With PBE+D3(BJ), we obtain for a two-dimensional crystal of indium(II) sulfide (InS) in P6_3/mmc (3-layer slab) an energy of cleavage of 0.30 J/m2.

With DFT (r2SCAN), we obtain for Ni4YSi2 in I4/mcm a heat of formation of -0.61 eV/atom.

Calculations on InCsPo2 in I4/mcm with r²SCAN+rVV10 yield a net magnetization of 0.00 μB per atom.

With DFT (r2SCAN), we obtain for lanthanum oxytelluride (La2O2Te) in I4/mmm a density of 6.47 g/cm^3, an energy above the convex hull of competing phases of -219 meV atom⁻¹ and a cohesion energy of 6.47 eV/atom.

Experimentally, ScSb (Fm-3m) has a bulk modulus of 58 GPa. With PET-OMAD-S (machine-learned potential), we obtain for rock-salt scandium monoantimonide in Fm-3m a bulk modulus of 68 GPa.

As measured, LiGe2VO6 (monoclinic pyroxene, antiferromagnetic, P21/c) has an ordered moment of 1.14 μB (powder, for V, neutron scattering). With r²SCAN+U, we obtain for LiGe2VO6 in P-1 a max. atomic moment of 1.42 μ_B, a magnetization of 0.00 T and an energy gain of the FM state over the most stable alternative spin configuration of -83.5 meV per magnetic atom.

Calculations on Ga2Ti in P6/mmm with WC (remark: doubtful) yield a net magnetization of 0.00 μB per atom.

Measurements on unstrained Tl3Ca (Pm-3m) find a band gap of 0 eV (a metal, no gap). With r²SCAN+rVV10, we obtain for Tl3Ca in Pm-3m (at the lattice parameters of LaTl3) a calculated band-gap energy of 0.00 eV.

With DFT (r2SCAN), we obtain for Zr2AlB3 in P-3m1 a net magnetization of 0.00 μB per atom.

Experimentally, CaF2 (Fm-3m) has a thermal conductivity of 9.71 W/(m K) (fluorite). With PET-OMat-S (machine-learned potential), we obtain for calcium difluoride (CaF2) in Fm-3m a Tr(κL)/3 at 300 K of 6.832 W m-1 K-1 and an orientation-averaged phonon thermal conductivity at 300 K for isotopically pure material of 6.857 W m-1 K-1.

With DFT (r2SCAN), we obtain for NaBaBr3 in Pnma a density of 4.10 g/cm^3, an energy above the convex hull of competing phases of 18 meV atom⁻¹ and a cohesion energy of 3.65 eV/atom.

With DFT (PBE), we obtain for NbHfYO6 in P-1 a density of 6.92 g/cm^3 and a cohesion energy of 7.25 eV/atom.

With DFT (r2SCAN), we obtain for TiAl2BeO6 in P2_1 a modulus of rigidity of 128.8 GPa and an E of 322 GPa.

Calculations on SnS:Tl ([Tl] = 10^19.95 cm⁻³, growth temperature 500 °C, anion share 0.98) with VASP (PBEsol) yield a log10 p (cm^-3) of 19.99, a base-10 logarithm of the compensating charge per cubic centimeter of 13.58 and a supersaturation in energy terms of -0.288 eV.

Calculations on TiN metal gate on 2.1 nm HfO2 over a 0.5 nm SiO2 interfacial layer (3 O-plane and 4 contact-plane sites vacant, 1 C and 1 O incorporated in the second plane) with DFT (PBEsol) yield an interfacial work of separation of 8.88 J/m2.

With DFT (PBE), we obtain for CuAu-I ordered GaInAs2 in P-4m2 (uniaxially strained by +3% along [110], zero transverse strain) a lowest optical-branch frequency at the BZ center (negative for an imaginary mode) of 61.13 cm^-1.

With r²SCAN+rVV10, we obtain for sodium hexafluorostannate(IV) (Na2SnF6) in P4_2/mnm a frequency of the lowest Γ-point optical mode of 10 cm^-1 and a highest zone-centre phonon wavenumber with the longitudinal-optical (LO) correction of 610 cm^-1.

When Li (R-3m) is measured, the volume is 21.06 Å³/atom (20 K, diffraction). With PET-OMat-S (machine-learned potential), we obtain for 9R metallic lithium a volume per atom of 20.0 Å³/atom.

Calculations on Cu2AgNi in I4/mmm with PW91 yield an average electron speed at the Fermi level of 5.860 10⁵ m/s.

With DFT (PBEsol), we obtain for rutile stannic oxide in P4_2/mnm ((001) plane strained biaxially by -3%) a lowest optical-branch frequency at the BZ center (negative for an imaginary mode) of 64.88 cm^-1.

Calculations on cubic boron monoarsenide ((111) plane strained biaxially by -1.2%) with GFN1-xTB (tight binding) yield an electron effective mass m* of 0.35 m_e.

In experiments on K3TcO2C4N4 (P-1), the volume is 18.93 Å³/atom (90 K, diffraction). With r²SCAN+rVV10, we obtain for K3TcO2C4N4 in P-1 a volume per atom of 18.5 Å³/atom.

In the lab, CuSiO3 (dehydrated dioptase, R-3) shows a band gap of 3.52 eV (powder, 300 K, UV-VIS reflectance). Calculations on CuSiO3 in Pmma with hybrid DFT (HSE06) yield a calculated band-gap energy of 4.14 eV.

Calculations on Ti2HfScN4 in R3m with r²SCAN, for the best-conducting or the mean polarisation (remark: above a zero of ε1 at 2.25 eV that is too damped to count) yield an energy ħω_pl of the lowest plasma resonance (highest-conductivity or mean polarisation) of 14.98 eV.

Calculations on In2MgLi2 in R-3m with r²SCAN, for the best-conducting or the mean polarisation (remark: above a zero of ε1 at 0.74 eV that is too damped to count) yield an energy ħω_pl of the lowest plasma resonance (highest-conductivity or mean polarisation) of 11.55 eV.

Experiment gives SbIn (zincblende, F-43m) a bulk modulus of 45.6 GPa (ultrasonic). With DFT (PBEsol), we obtain for CsCl-type SbIn in Pm-3m a bulk modulus of 55 GPa.

Calculations on B2 PdSc with DFT (r2SCAN) yield a density of states within about 0.4 eV of the Fermi energy of 0.637 states/eV per atom.

Calculations on NaI2F in P-6m2 with DFT (r2SCAN) yield a r2SCAN electronic dielectric constant of 3.66.

Calculations on ScLi3P2 in P-3m1 with hybrid DFT (HSE06) yield a calculated minimum direct band gap of 1.63 eV.

Calculations on FeZn2O4 in C2/c with r²SCAN+U yield a calculated minimum direct band gap of 0.56 eV.

In the lab, unstrained AlP (F-43m) shows a smallest direct gap of 3.56 eV (300 K). Calculations on zinc-blende AlP in F-43m (+2.4% uniaxial strain along [001], other dimensions held) with HSE06@PBE yield a calculated smallest direct gap of 3.891 eV.

Calculations on KSnF5 in P4/mmm with DFT (r2SCAN) yield a density of 3.30 g/cm^3 and a cohesion energy of 4.08 eV/atom.